DFT results

Formula, Symmetry, Theory, Poisson's ratio (Hill), v_L (polycrystal) [km s⁻¹], Transverse elastic wave velocity in the polycrystal [km s⁻¹], Θ_D (elastic) [K], expt.
MgSc3O, Pm-3m, optB88-vdW, 0.221, 7.173, 4.291, 539.5, -
cubic V₆AgNi, Pm3̄, DFT-PBEsol, 0.317, 6.462, 3.347, 473.5, -
cubic Laves phase LaAl2, Fd-3m, DFT-r2SCAN, 0.217, 5.345, 3.214, 375.4, "Debye temperature = 352 K (calorimetric, low-temperature heat capacity)"